DFT results

WC predicts that CsCl-type CoAl ((001) in-plane biaxial strain of -1.5%) has a DOS within ~0.2 eV of E$_F$ of 0.408 states/eV per atom and a ⟨v$_F$⟩ of 2.968 10⁵ m/s.
DFT (PBEsol) predicts that 1T-PdTe$_2$ (at 1 gigapascals) has a DOS within ~0.2 eV of E$_F$ of 0.479 states/eV per atom, a ⟨v$_F$⟩ of 6.786 10⁵ m/s, an isotropically averaged Drude plasma energy of 5.854 eV, a basal-plane Drude plasma energy ħω_p of 6.011 eV, a Drude plasma frequency for light polarized along c of 5.524 eV and a direction-averaged resistivity scaling figure of merit (ρ$_{0λ}$) of 12.31 10⁻¹⁶ Ω m². As measured, PdTe2 (P-3m1) at ambient pressure has a plasma energy of 4.5 eV (in the basal plane, 10 K, infrared reflectivity). As measured, PdTe2 (P-3m1) has a plasma energy of 4.5 eV (roughly, in the basal plane, at a low temperature, from the optical conductivity's spectral weight, on a single crystal).
DFT (r2SCAN) gives Zr$_2$Ag (space group I4/mmm) ((001) in-plane biaxial strain of +1.5%) a DOS within ~0.2 eV of E$_F$ of 0.511 states/eV per atom, a ⟨v$_F$⟩ of 4.187 10⁵ m/s, an isotropically averaged Drude plasma energy of 3.554 eV, a basal-plane Drude plasma energy ħω_p of 3.532 eV, a Drude plasma frequency for light polarized along c of 3.598 eV and a direction-averaged resistivity scaling figure of merit (ρ$_{0λ}$) of 19.78 10⁻¹⁶ Ω m².
DFT (PBEsol) gives alpha-NiS (-2.4% axial strain along [1$\bar{1}$00] at fixed cross-section) a DOS within ~0.2 eV of E$_F$ of 0.596 states/eV per atom, an isotropically averaged Drude plasma energy of 4.710 eV, a direction-averaged resistivity scaling figure of merit (ρ$_{0λ}$) of 10.43 10⁻¹⁶ Ω m², an energy relative to the unstrained structure of 4.860 meV/atom and an axial stress under uniaxial loading (tensile positive) of -5.313 GPa.
WC gives BaSb$_2$ (space group P2$_1$/m) ((001) in-plane biaxial strain of +3%) a DOS within ~0.2 eV of E$_F$ of 0.181 states/eV per atom.
RPBE predicts that BaAlGa (space group P$\bar{6}$m2) has a DOS within ~0.2 eV of E$_F$ of 0.674 states/eV per atom and a ⟨v$_F$⟩ of 2.889 10⁵ m/s.
r²SCAN+SOC gives IrCu$_2$ (space group I4/mmm) a DOS within ~0.2 eV of E$_F$ of 0.657 states/eV per atom and a ⟨v$_F$⟩ of 4.106 10⁵ m/s.
DFT (r2SCAN) predicts that CuAl (space group P6$_3$/mmc) (in the AgAl lattice) has a DOS within ~0.2 eV of E$_F$ of 0.350 states/eV per atom, a ⟨v$_F$⟩ of 7.835 10⁵ m/s, an elastic tensor component C$_{11}$ of 46.71 GPa, an elastic tensor component C$_{12}$ of 50.33 GPa, an elastic tensor component C$_{13}$ of 13.62 GPa and an elastic tensor component C$_{33}$ of 89.35 GPa.
DFT (PBE) gives a (1 0 0)-oriented TiFe$_3$Co$_2$ surface (space group Cmmm) (8.0-Å-thick slab) (remark: doubtful) a DOS within ~0.2 eV of E$_F$ of 0.865 states/eV per atom, an electron spin polarization in an energy window around E$_F$ of -42.78 % and a largest local magnetic moment (spin contribution) of 2.700 μ_B.
DFT (PBE) predicts that a (0 0 1)-oriented Nb surface (16.5-Å-thick slab) has a DOS within ~0.2 eV of E$_F$ of 1.275 states/eV per atom.
DFT (r2SCAN) predicts that RuFe (space group Pm$\bar{3}$m) has a DOS within ~0.2 eV of E$_F$ of 1.072 states/eV per atom, a ⟨v$_F$⟩ of 3.121 10⁵ m/s, an electron spin polarization in an energy window around E$_F$ of 69.63 % and a largest local magnetic moment (spin contribution) of 3.191 μ_B.
DFT (PBE) gives HfZr$_3$N$_4$ (space group P$\bar{6}$m2) a DOS within ~0.2 eV of E$_F$ of 0.281 states/eV per atom.
DFT (LDA) predicts that Pt has a DOS within ~0.2 eV of E$_F$ of 1.749 states/eV per atom and a ⟨v$_F$⟩ of 4.436 10⁵ m/s.
DFT (PBEsol) predicts that TiTa3 (space group Cmmm) (on the lattice of TiMo3) has a DOS within ~0.2 eV of E$_F$ of 1.409 states/eV per atom, a ⟨v$_F$⟩ of 3.965 10⁵ m/s, an isotropically averaged Drude plasma energy of 7.420 eV and a direction-averaged resistivity scaling figure of merit (ρ$_{0λ}$) of 4.827 10⁻¹⁶ Ω m².
DFT (PBE) predicts that SiC (space group P63/mmc) has a DOS within ~0.2 eV of E$_F$ of 0.114 states/eV per atom.
AM05 predicts that MoTaCN (space group P3m1) has a DOS within ~0.2 eV of E$_F$ of 0.400 states/eV per atom and a ⟨v$_F$⟩ of 3.317 10⁵ m/s.
optB86b-vdW gives RuRh (space group R-3m) a DOS within ~0.2 eV of E$_F$ of 1.033 states/eV per atom and a ⟨v$_F$⟩ of 6.088 10⁵ m/s.
rev-vdW-DF2 gives an isolated sheet of CoO$_2$ a DOS within ~0.2 eV of E$_F$ of 0.757 states/eV per atom, an electron spin polarization in an energy window around E$_F$ of -74.90 % and a largest local magnetic moment (spin contribution) of 0.755 μ_B.
DFT (PBEsol) predicts that rock-salt NbC (at 1.5 gigapascals) has a DOS within ~0.2 eV of E$_F$ of 0.359 states/eV per atom, a ⟨v$_F$⟩ of 8.222 10⁵ m/s, an isotropically averaged Drude plasma energy of 7.612 eV and a direction-averaged resistivity scaling figure of merit (ρ$_{0λ}$) of 7.042 10⁻¹⁶ Ω m².
PBE+SOC gives SrAl2Si2 (space group P-3m1) a DOS within ~0.2 eV of E$_F$ of 0.135 states/eV per atom.
DFT (LDA) gives WTiC (space group I-4m2) a DOS within ~0.2 eV of E$_F$ of 0.557 states/eV per atom.
DFT (PBE) predicts that ZrVC$_2$ (space group R3m) has a DOS within ~0.2 eV of E$_F$ of 0.615 states/eV per atom and a ⟨v$_F$⟩ of 2.636 10⁵ m/s.
DFT (PBEsol) predicts that GePbCSn (space group R3m) has a DOS within ~0.2 eV of E$_F$ of 0.425 states/eV per atom.
DFT (PBE) gives hcp Re (space group P63/mmc) (-2.4% biaxial strain in the (0001) plane) a DOS within ~0.2 eV of E$_F$ of 0.752 states/eV per atom, an energy relative to the unstrained structure of 44.53 meV/atom and a mean biaxial stress (tension positive) of -21.11 GPa.